Computed values

tetragonal Sr₂CaAl (P4mm) was studied in PBEsol, where its lowest zone-center optical phonon frequency (negative if imaginary) equals 58.43 1/cm, its ab-plane electron-phonon resistivity at 300 K equals 48.17 uOhm cm, its phonon-induced electrical resistivity in the c direction at 300 K equals 44.21 uOhm cm, its electron-phonon coupling constant λ equals 0.388 and its average distance an electron travels between collisions at 300 K equals 4.635 nm.

In experiments on ZnPo (F-43m), the volume is 31.39 Å³/atom (diffraction). Within LDA, cubic ZnPo (Fm3̄m) is found to have an average volume per atom of 24.5 Å^3/atom.

Within r²SCAN with HSE06 band edges, a Ce-for-Mg substitution in HT-clinoenstatite MgSiO₃ (site 4e at 0 0.74 0.25) (remark: further charges may be stable) is found to have a zero-phonon line (ZPL) for electron capture at q = +2 of 4.60 eV, a dFC (electron capture, initial charge state +2) of 1.00 eV, an avg. phonon energy (e⁻ capture at q = +2) of 88 meV, a lower limit on the Huang–Rhys factor for electron capture by a center of charge +2 of 11.4, a classical NMP barrier (e⁻ capture, initial charge state +2) of 3.23 eV and a vertical emission energy for radiative electron capture by the +2 state of 3.60 eV.

Within r2SCAN, MgNiCu2 (P4/mmm) is found to have an elastic shear modulus of 63.4 GPa, a modulus of elasticity of 163 GPa, a Poisson's coefficient ν of 0.29, a density of 7.06 g/cm^3, a bulk modulus of elasticity of 128 GPa and an elastic anisotropy (universal index) of 1.2.

monoclinic HAsTeO₅ (P2₁/c) was studied in r²SCAN+rVV10, where its number of 1s electrons per hydrogen atom in filled states equals 0.3, its occupied H 1s band center relative to the valence band maximum equals -6.88 eV, its number of 4s electrons per arsenic atom in filled states equals 0.6, its occupied As 4s band center relative to the valence band maximum equals -9.16 eV, its number of 4p electrons per arsenic atom in filled states equals 1.2 and its occupied As 4p band center relative to the valence band maximum equals -5.16 eV.

Within MS0, rhombohedral MgHg₂Zn₂Te₅ (112̄0) (R3m) (8.9 Å film) is found to have a VBM depth below vacuum of 5.32 eV.

NiSi3P4 (I-42m) was studied in r2SCAN, where its number of 3d electrons per nickel atom in filled states equals 8.9, its occupied Ni 3d band center relative to the valence band maximum equals -2.04 eV, its number of 3p electrons per silicon atom in filled states equals 2.5, its number of 3p electrons per phosphorus atom in filled states equals 3.7 and its occupied P 3p band center relative to the valence band maximum equals -4.89 eV.

Within PET-OMAD-S (machine-learned potential), monoclinic Cs₃La₃TeS₅ (Cm) is found to have a B0 of 32 GPa.

A freestanding sheet of monoclinic ordered GaSe₀.₇₅S₀.₂₅ (Cm) (1 layer) was studied in LDA, where its energy of cleavage equals 0.15 J/m2.

Within r2SCAN, monoclinic Cs₂MgPbSeS₃ (Cm) (remark: doubtful) is found to have an electron effective mass m* of 0.61 m_e.

In experiments on CsBa2SnS4Cl (α, monoclinic), the band gap is 2.6 eV. Within G0W0@PBE, monoclinic CsBa₂SnS₄Cl (P2₁/c) (on the r2SCAN+rVV10 structure) is found to have a computed band gap of 4.22 eV.

Within HSE06, CsCl-type IrAl (+1% uniaxial strain along [110]) is found to have a computed band gap of 0.00 eV.

Within r²SCAN+rVV10, Hg3S2Se (C2/c) is found to have an average volume per atom of 25.2 Å^3/atom.

ZnIrBr6 (R-3) was studied in PBEsol, where its average volume per atom equals 24.2 Å^3/atom.

As measured, Mn3AlC (cubic perovskite, Pm-3m) has a saturation moment per atom of 0.75 μB. orthorhombic Mn₃AlC (Cmcm) was studied in r2SCAN, where its net magnetization equals 1.62 μB per atom.

Within r2SCAN, an As-for-Se substitution (site 3 of 3) in monoclinic ordered KTe₀.₅Se₁.₅ (P2₁/c) (1 in 12) (remark: doubtful) is found to have a total magnetization of the cell of 0.500 Bohr magnetons and a highest spin moment of any atom of 0.135 Bohr magnetons.